| compound | symmetry | case | method | remark | result |
|---|---|---|---|---|---|
| tetragonal TaNb2Pt3 | P4/mmm | - | MACE-MPA-0 (machine-learned potential) | - | lowest Γ-point phonon frequency excluding acoustic modes (imaginary reported as negative) 65.94 cm^-1 |
| hexagonal Y3Mg3PdGe2 | P-62m | - | r²SCAN | - | bulk modulus 76 GPa |
| Ga2SSe2 | Imm2 | +1% biaxial strain in the (001) plane | HSE | - | calculated band gap 2.41 eV |
| monoclinic Tl2AgNpBr8 | P2/m | - | r2SCAN+U | - | Ag–Br nearest-neighbor distance 2.58 Å; Np–Br nearest-neighbor distance 2.77 Å; Tl–Br nearest-neighbor distance 3.11 Å |
| orthorhombic Ti3Sn | - | (001) surface plane, Ti3Sn termination above Ti3Sn | r²SCAN | - | work function φ 4.15 eV |
| tetragonal Y4SbSe3 | I4/mmm | pH: 7 | a Pourbaix diagram (r2SCAN, with tabulated energies of ions and oxides) | - | Gibbs free energy relative to the stable Pourbaix phases at 1.23 V and pH 7 5.00 eV atom⁻¹; proportion of atoms other than O and H forming aqueous or gaseous species at 1.23 V and pH 7 75 %; Pilling–Bedworth ratio for the O-containing solids formed at pH 7 and 1.23 V 0.4 |
| sillimanite (Al2SiO5) | - | F_{O}, multiplicity 4, Wyckoff letter c, fractional position 0.0, 0.25, 0.52 | r2SCAN with HSE06 band edges | - | PL band width W(300 K) for hole capture by the -1 state 0.87 eV |
| hexagonal La3CuGeSe7 | P6_3 | V_{Se}, multiplicity 6, Wyckoff letter c, fractional position 0.1, 0.58, 0.26 | HSE | further charges may be stable | (2+/0) level relative to the valence band maximum 0.61 eV; (2+/0) level's depth below the conduction band minimum 1.54 eV |
| inverse perovskite La3SnN | - | - | r2SCAN+rVV10 | - | cell volume per atom 26.4 Å3/atom |
| tetragonal Hf5Ge3 | I4/mcm | (001) surface plane | r²SCAN | - | specific surface energy 1.79 J/m² |
| Ca3ScAl8 | R3m | (01-12) surface, ending in half a plane of Ca over 2 Al | r²SCAN | - | work function φ 3.21 eV |
| orthorhombic MoWGe4 | Cmmm | (1+1) SL | HSE | - | N(E) within ~0.4 eV of E_F 0.124 states/eV per atom |
| LaCu4Al2 | I4/mmm | - | r²SCAN | - | volume-normalised absorption cross-section of a small spherical particle in water over 400–700 nm 13 μm²/μm³; volume-normalised absorption cross-section of a small spherical particle in water over 700–1350 nm 5.3 μm²/μm³ |
| AlNbO4 | Pnc2 | +0.8% uniaxial strain along [100] | HSE | - | a-axis lattice constant 4.847 Å; lattice parameter b 4.572 Å; lattice parameter c 5.449 Å; D_calc 5.058 g cm⁻³; ⟨d_NN⟩ 1.888 Å; shortest Al nearest-neighbour distance 1.850 Å |
| tetragonal BaRhSiN | P4/nmm | - | r²SCAN | - | interband ε_2 at 3 eV 8.1; interband ε_2 at 5 eV 3.8 |
| BaIn2Sb4 | Pnma | 121Sb Mössbauer spectrum | r2SCAN+rVV10 | - | average isomer shift relative to InSb -0.81 mm/s |